DFT results

formula & symmetry & case & lab value & theory & remark & result \\
\hline
monoclinic CuTe$_2$I & #14 & +2.25% shear strain between [001] and [010] & - & PBE+D3(BJ) & doubtful: it relaxed to a cell whose proportions differ from the given one's by over 8% & hole effective mass m$_h$* harmonically averaged over directions 0.718 m0; strain-induced change in total energy 0.723 meV atom⁻¹; stress in shear 0.352 GPa \\
cubic antiperovskite Sr$_3$NSb & - & - & band gap 1.15 eV (powder, diffuse reflectance) & LAK & - & calculated minimum direct band gap 0.534 eV \\
rhombohedral aluminium hydride & #167 & - & optical gap 3.72 eV (powder, UV-vis diffuse reflectance absorption edge) & HSE06@PBE & - & calculated band gap 3.6 eV \\
tetragonal NbSiAs & #129 & - & - & r²SCAN & - & c-axis resistivity scaling figure of merit (ρ$_{0λ}$) 60.46 10⁻¹⁶ Ω m² \\
monoclinic Li$_2$LaO$_2$(OH) & #11 & - & - & HSE06 & - & net magnetic moment μ 0.0 μ_B/atom \\
orthorhombic Pd$_3$Ge & #62 & - & - & the RPA on formation and cohesion (on PBEsol's orbitals) & - & E$_{coh}$ (RPA) 4.03 eV atom⁻¹; ΔE$_f$^RPA -0.46 eV atom⁻¹ \\
monoclinic FeSbS & #14 & - & density 6.72 g/cm³ (gudmundite, measured on natural mineral) & PBE & - & mass per unit volume 6.80 g/cm³; ΔE vs. competing phases 67 meV atom⁻¹; E$_{coh}$ per atom 3.85 eV atom⁻¹; electronic density of states at the Fermi level N(E$_F$) 0.02 per eV per atom \\
TaWTe & P4/nmm & - & - & r2SCAN+rVV10 & - & mass per unit volume 13.21 g/cm³; ΔE vs. competing phases 215 meV atom⁻¹; E$_{coh}$ per atom 6.47 eV atom⁻¹; electronic density of states at the Fermi level N(E$_F$) 0.47 per eV per atom \\
rhombohedral Ca$_2$Cu$_7$S$_8$ & #166 & no spin & - & r²SCAN & - & mass per unit volume 4.51 g/cm³; E$_{coh}$ per atom 3.92 eV atom⁻¹; electronic density of states at the Fermi level N(E$_F$) 0.16 per eV per atom \\
anti-rutile dititanium nitride & - & - & - & PBEsol & - & ρ$_{ph}$(300 K) in the ab plane 32.26 μΩ-cm; e-ph resistivity at 300 K (I ∥ c) 12.38 μΩ-cm; EPC constant λ 0.317; electronic MFP λ$_e$ (T = 300 K) 6.362 nm \\
RuCu2Al & Fm-3m & - & - & r2SCAN+SOC & - & calculated band gap 0.0 eV \\
LiCuO2 & C2/m & - & - & r²SCAN & - & partial charge on oxygen from Bader analysis -1.09 e \\
rhombohedral ordered In$_{0.5}$Al$_{0.5}$N & #160 & - & In0.5Al0.5N (alloy, wurtzite, P63mc): optical gap 2.56 eV (film, sputtered on sapphire, degenerate n-type 10^20-10^21 cm-3, Burstein-Moss shifted) & HSE06@PBE & - & calculated minimum direct band gap 1.929 eV \\
tetragonal SrAg$_5$In & #119 & - & - & r²SCAN & - & highest Γ-point phonon frequency without LO–TO splitting 185 cm-1; frequency of the lowest-lying optical mode 62 cm-1; frequency of Sr vibrating in phase with its periodic images 107 cm-1 \\
rhombohedral ordered Sc$_{0.5}$In$_{0.5}$N & #160 & at 2.5 GPa & - & PBEsol & - & cell parameter a 3.470 Å; c 16.78 Å; mass per unit volume 5.346 g/cm³; avg. NN distance r$_{NN}$ 2.093 Å; shortest N–neighbor distance in the first coordination shell 2.067 Å; d$_{max}$ from N to its first coordination shell 2.156 Å \\
rock-salt calcium monoselenide & - & - & highest zone-centre phonon 168 cm⁻¹ (single crystal, infrared reflection) & PBEsol & without LO-TO splitting & highest phonon wavenumber at q = 0 (without LO–TO splitting) 182 cm-1 \\
Mg2SiO4 & Pbam & (010) surface, 4.4 Å film & - & PBEsol & - & surface energy σ 1.9 J m⁻² \\
rhombohedral ordered RbI$_{0.75}$Br$_{0.25}$ & #166 & - & - & r2SCAN+rVV10 & - & mass per unit volume 4.18 g/cm³; ΔE vs. competing phases 11 meV atom⁻¹; E$_{coh}$ per atom 2.91 eV atom⁻¹ \\
cubic ScIr$_7$ & #225 & - & - & r²SCAN & - & formation energy per atom -0.4 eV atom⁻¹ \\
tetragonal potassium hexabromoselenate(IV) & #128 & - & - & r2SCAN+rVV10 & - & mass per unit volume 3.83 g/cm³; ΔE vs. competing phases -49 meV atom⁻¹; E$_{coh}$ per atom 2.51 eV atom⁻¹ \\
hexagonal close-packed yttrium & - & +1% biaxial strain in the (0001) plane & unstrained Y (P63/mmc): resistivity 35.5 μΩ cm (along c, 295 K, handbook value); unstrained Y (α, P63/mmc): electron–phonon coupling constant 0.3; unstrained Y (α, hcp, P63/mmc): resistivity 72 μΩ cm (in the basal plane, 298 K) & r²SCAN & - & lowest ω$_{opt}$(Γ) (< 0 if imaginary) 88.42 cm-1; ρ$_{ph}$(300 K) in the ab plane 84.64 μΩ-cm; e-ph resistivity at 300 K (I ∥ c) 33.56 μΩ-cm; EPC constant λ 0.657; electronic MFP λ$_e$ (T = 300 K) 2.153 nm \\
tetragonal K$_2$MnPdCl$_6$ & #83 & - & - & r2SCAN+U & - & net magnetic moment μ 0.0 μ_B/atom \\
hexagonal CeNiBe & #189 & - & - & PBE & - & minimum plasma frequency over all directions 2.53 eV; largest plasma energy ħω_p along any direction 3.24 eV; square root of the Fermi-surface average of v_F² 1.96 10⁵ m/s; ρ$_{0λ}$ 13.7 10⁻¹⁶ Ω m²; ρ × λ (best axis) 10.3 10⁻¹⁶ Ω m²; resistivity scaling figure of merit ρ$_0$ × λ (worst axis) 16.4 10⁻¹⁶ Ω m² \\
W3ReO12 & P4/mmm & - & - & LAK & doubtful & density of electronic states g(E) within roughly 0.4 eV on either side of the Fermi level 0.121 states/eV per atom \\